DFT results

Calculations on CsNiO2 (I-42d, #122) with r²SCAN yield a calculated smallest direct gap of 1.17 eV.

Calculations on LaRh4In4 (I4/mmm, #139) with r²SCAN yield a mean atomic volume of 19.6 Å³ per atom.

With r2SCAN+U, we obtain for olivine MgMnSiO4 (element: Mg) an energy above hull after full Mg removal of 209 meV per atom.

Calculations on PbGd2Te4 (P2/m, #10) with r2SCAN+rVV10 yield an E_f of -1.28 eV/atom.

Calculations on Li2Rh (P6/mmm, #191) with GGA-PBEsol yield a logarithmically averaged phonon energy ħω_log of 18.4 meV, a λ × mean-squared phonon energy of 132 meV² and a μ₀H_c(0 K) of 0 mT.

With r2SCAN, from the elastic constants, we obtain for thorite (ThSiO4) a longitudinal elastic wave velocity of the polycrystalline aggregate of 6.22 km/s, a v_t (polycrystal) of 3.01 km/s and an elastic Debye temperature of 409 K.

Calculations on a neutral Mo-site vacancy (V_{Mo}) (next to 4 S and 2 Se) in WMo3S5Se3 (Pm, #6) (24-site supercell) with GFN1-xTB (tight binding) (remark: doubtful: it relaxed to a cell whose proportions differ from the given one's by over 8%) yield a calculated HOMO-LUMO energy gap ΔE_HL of 0.000 eV.

With r²SCAN, we obtain for Zn2NCl (Pna21, #33) an E_f of -0.65 eV/atom.

Calculations on Rb3Sr2Gd3O8 (R-3m, #166) with GGA-PBE yield a total magnetic moment per atom of 0.44 μB per atom.

Calculations on Zr3NbW2N6 (Cm, #8) with GGA-PBEsol yield a DOS near E_F (about ±0.4 eV) of 0.383 states/eV per atom.

Calculations on the (100) surface of MgSc2V2Cd (Cmmm) (5.7 Å film) with PET-OMat-S (machine-learned potential) yield a surface energy per unit area of 1.15 J/m2.

Calculations on CsHgF (Pnma, #62) with r²SCAN yield a total magnetic moment per atom of 0.00 μB per atom.

Calculations on B2 CoAl (Pm-3m, #221) (-1% equibiaxial strain in (001)) with EAM (force field) yield a mean atomic volume of 13.1 Å³ per atom.

With HSE06, we obtain for Sn3ICl5 (Amm2, #38) a calculated smallest direct gap of 3.08 eV and a bandgap calculated with spin–orbit coupling (SOC) of 2.93 eV.

Calculations on BaFe2O4 (C2, #5) with r2SCAN+U yield a highest magnetic moment on any atom of 3.64 Bohr magnetons, a μ_0M_s of 0.00 T and an energy gain of the FM state over the most stable alternative spin configuration of -327.7 meV per magnetic atom. When BaFe2O4 (gamma, stuffed tridymite, orthorhombic Cmc2_1, Cmc21) is measured, the ordered moment is 3.74 μB (for Fe, 300 K, neutron powder diffraction).

Calculations on AgMnF3 (Cmcm, #63) with r2SCAN+U yield a density ρ of 5.53 g/cm^3 and a decomposition energy ΔE_d (compound minus competing phases) of 36 meV per atom.

Calculations on CsBi2ClF6 (P-3m1) with r2SCAN, of the electrons alone, at long wavelengths yield a n_max − n_min of 0.066 and an index of refraction of 1.806.

Calculations on CuIr (P-6m2, #187) with PET-OMAD-S (machine-learned potential) yield a mean atomic volume of 13.0 Å³ per atom.

With GGA-PBEsol, we obtain for Li2CuSb (F-43m, #216) (under uniaxial strain of -1% in the [111] direction) a cell length a of 6.237 Å, a density ρ of 5.453 g/cm^3, an average nearest-neighbour interatomic distance of 2.678 Å, a minimum distance from Cu to its nearest neighbors of 2.677 Å, a distance from copper to the furthest atom in its first coordination sphere of 2.709 Å and a strain averaged over the two transverse directions of 0.098 %.

Calculations on KAsSeS (P1, #1) with rev-vdW-DF2 yield a density ρ of 3.26 g/cm^3 and a decomposition energy ΔE_d (compound minus competing phases) of -4 meV per atom.

Calculations on the CdGa2S4 (100) surface (I-4, #82) with HSE06, with the vacuum from r2SCAN+rVV10 yield a surface ionization potential from the HSE06 hybrid functional of 7.85 eV and a surface hybrid-functional (HSE06) electron affinity at the most stable facet of 4.41 eV.

Calculations on TlGe3TeI5 (P21/m, #11) with optB86b-vdW yield an E_f of -0.32 eV/atom.

Calculations on LiMn3O4 (Immm, #71) with r2SCAN+U yield a density ρ of 4.84 g/cm^3, a decomposition energy ΔE_d (compound minus competing phases) of 19 meV per atom and a DOS at the Fermi level of 0.16 per eV per atom.

Calculations on Cu2(PO4)F (C2/c, #15) with r²SCAN yield a current spin polarization along the optimal direction of 0.0 %, a maximal altermagnetic spin-splitting energy of 0.00 eV, an average altermagnetic (AM) splitting of opposite-spin bands of 0.000 eV and an E(lowest non-altermagnetic order) − E(lowest altermagnetic order) of -2.1 meV per magnetic atom.